{"compound": "Sr₃Si₈P₁₄", "space_group": "P2₁/c", "method": "r²SCAN", "electron density-of-states effective mass [m₀]": 2.0, "effective density of states in the conduction band at room temperature [per cm³]": 6.9e+19, "energy separation to the next conduction band [eV]": 0.00, "hole effective mass mp* [m₀]": 0.55, "hole DOS effective mass [m₀]": 0.77, "effective DOS Nv (T = 300 K) [per cm³]": 1.7e+19}
{"compound": "NbRu6Al5", "space_group": "Cmmm", "method": "r²SCAN", "mean ε2 over 800–2500 nm (interband only, no Drude term)": 20}
{"compound": "MoPt2-type VPt₂", "space_group": "Immm", "method": "PBE0", "remark": "in its own antiferromagnetic order", "magnetic moment per atom [μB/atom]": 0.00}
{"compound": "Ag2HgGeTe2Se2", "space_group": "Fmm2", "method": "r2SCAN+rVV10", "remark": "has imaginary modes", "maximum imaginary frequency in the phonon spectrum (given as negative) [cm^-1]": -13}
{"compound": "IOCl", "space_group": "P2₁/c", "method": "r2SCAN+rVV10", "energy offset between the first and second valence bands [eV]": 0.00}
{"compound": "WSi₂ (tungsten silicide)", "space_group": "Pnma", "method": "LDA", "formation energy [eV atom⁻¹]": -0.42, "experiment": "WSi2 (C11 tetragonal, I4/mmm): formation enthalpy -22 kcal/mol"}
{"compound": "Zn2TeSe", "space_group": "R3m", "method": "r2SCAN + SOC", "remark": "The undoped crystal's own electrons and holes change the coefficient by 10 μV/K or more up to 10¹⁸ per cm³ at 900 K, and the second set's often at heavier doping and lower temperature too. Those values hang on the gap, and on giving electrons and holes the same relaxation time. r2SCAN usually makes a gap too narrow. HSE06 gives these bands a gap of 1.26 eV", "intrinsic electrical conductivity in the a direction divided by the relaxation time at 600 K [×10¹⁸ per Ω m s]": 0.0011, "intrinsic electrical conductivity in the a direction divided by the relaxation time at 900 K [×10¹⁸ per Ω m s]": 0.027, "intrinsic electrical conductivity in the c direction divided by the relaxation time at 600 K [×10¹⁸ per Ω m s]": 0.00068, "intrinsic electrical conductivity in the c direction divided by the relaxation time at 900 K [×10¹⁸ per Ω m s]": 0.017}
{"compound": "MgCoPtSi2", "space_group": "Amm2", "system": "2 + 2 superlattice", "method": "PET-OMat-S (machine-learned potential)", "volume [A^3/atom]": 15.4}
{"compound": "KCl (100)/CsO (010) interface", "method": "r2SCAN+rVV10", "work of separation (WoS) [J m-2]": 0.371, "minimum atom–atom distance between film and substrate [Å]": 2.51, "interface dipole Δ [eV]": 0.317}
{"compound": "C₁₉H₁₉FeN", "space_group": "P2₁", "method": "r2SCAN+rVV10 shifted to the HSE06 gap", "direct optical absorption onset E_onset at 1 μm⁻¹ [eV]": 4.57, "theoretical absorption onset relative to the band gap [eV]": 0.10, "direct optical absorption onset E_onset at 10 μm⁻¹ [eV]": 4.62, "optical absorption coefficient for vertical transitions at a wavelength of 589 nm [per μm]": 0.00, "ideal PCE at 0.5 μm absorber thickness (direct transitions only) [%]": 0.0}
{"compound": "Hf₂SiAsTe₂", "space_group": "P-4m2", "method": "r2SCAN+rVV10", "exfoliation energy per unit area [meV Å⁻²]": 25.5, "E_exfol/atom [meV per atom]": 58, "monolayer DOS at EF [per eV per atom]": 0.21, "Φ_monolayer [eV]": 4.51, "monolayer thickness between outermost atomic centers [Å]": 6.86}
{"compound": "bixbyite In2O3", "space_group": "Ia-3", "system": "Hf on In's site next to Zn on In's site", "method": "PBE0", "ε(+/0) − Ev [eV]": 0.85}
{"compound": "Ti₃Fe₄Ge₂Si₂", "space_group": "Immm", "method": "r²SCAN", "electronic density of states at the Fermi level N(EF) [per eV per atom]": 0.35}
{"compound": "LaAgIn3", "space_group": "I4mm", "method": "r²SCAN", "G-modulus [GPa]": 29.3, "elastic modulus [GPa]": 76.6, "lateral contraction ratio ν": 0.31, "calculated density [g/cm3]": 7.67, "bulk modulus under hydrostatic loading [GPa]": 65.3, "universal elastic anisotropy index": 0.17}
{"compound": "Sr₂Au₂InGa₅", "space_group": "C2", "method": "PBEsol", "Debye characteristic temperature from elastic data [K]": 230.0}
{"compound": "PtTe₂ (0001)/NaInSe₂ (10-11) interface", "method": "r2SCAN+rVV10", "minimum atom–atom distance between film and substrate [Å]": 3.04, "interface dipole Δ [eV]": 0.457}
{"compound": "a-B–C (15 at.% B and 85 at.% C, ρ = 3.274 g/cm³)", "method": "r2SCAN+rVV10", "remark": "a learned potential made the glass; the glass is under strong stress", "cv (harmonic, 100 K) [J/g·K]": 0.0551, "cv (harmonic, 150 K) [J/g·K]": 0.163, "cv (harmonic, 200 K) [J/g·K]": 0.315, "cv (harmonic, 250 K) [J/g·K]": 0.489, "cv (harmonic, 300 K) [J/g·K]": 0.667, "cv (harmonic, 400 K) [J/g·K]": 0.990}
{"compound": "Ti2FeNiBi2", "space_group": "I-42d", "method": "r²SCAN", "3d-projected electron count per Ti site in the occupied bands": 2.9, "occupied Ti 3d band center relative to the valence band maximum [eV]": -1.90, "3d-projected electron count per Fe site in the occupied bands": 7.0, "occupied Fe 3d band center relative to the valence band maximum [eV]": -1.85, "3d-projected electron count per Ni site in the occupied bands": 8.9, "occupied Ni 3d band center relative to the valence band maximum [eV]": -2.56}
{"compound": "Pt (100)/Bi₂S₃ (100) interface, fit 2", "method": "r2SCAN+rVV10", "remark": "this method failed a lab check: work of separation", "work of separation (WoS) [J m-2]": 1.87}
{"compound": "BaSrZn4Bi4", "space_group": "P4/mmm", "system": "1 + 1 superlattice", "method": "HSE06", "theoretical E_gap [eV]": 0.00}
{"compound": "Tc3Se4Cl", "space_group": "P-1", "method": "r2SCAN+rVV10", "in-plane electron mass [m₀]": 0.88, "electron density-of-states effective mass [m₀]": 2.7, "effective density of states in the conduction band at room temperature [per cm³]": 1.1e+20, "energy separation to the next conduction band [eV]": 0.37, "hole effective mass mp* [m₀]": 0.68, "in-plane hole effective mass [m₀]": 0.67}
{"compound": "Cs₂HgS₂", "space_group": "C2/m", "method": "mTASK", "theoretical minimum vertical band gap [eV]": 3.990}
{"compound": "WGe₂ (tungsten digermanide)", "space_group": "I4/mmm", "system": "-1.2% biaxial strain in the (110) plane", "method": "r²SCAN", "lattice parameter a [Å]": 3.310, "length of lattice vector c [Å]": 8.083, "calculated density [g/cm3]": 12.34, "nearest-neighbor distance averaged over all atoms [Å]": 2.644, "minimum first-shell distance around Ge [Å]": 2.632, "longest Ge–X distance (X = first-shell neighbor) [Å]": 2.748, "experiment": "unstrained WGe2 (I4/mmm): a = 3.32, c = 8.192 Å (powder, diffraction); unstrained WGe2 (MoSi2 type, I4/mmm): density 12.1 g/cm³ (X-ray density, Ge-rich limit of homogeneity range, X-ray powder diffraction)"}
{"compound": "Sr₃Cu₃(PO₄)₄", "space_group": "P2₁/c", "method": "r²SCAN", "electron density-of-states effective mass [m₀]": 14, "effective density of states in the conduction band at room temperature [per cm³]": 1.3e+21, "separation between the lowest conduction band and the next one of the same spin [eV]": 0.00, "energy distance to the bottom of the conduction band of opposite spin [eV]": 0.00, "hole effective mass mp* [m₀]": 4.9, "hole DOS effective mass [m₀]": 6.1}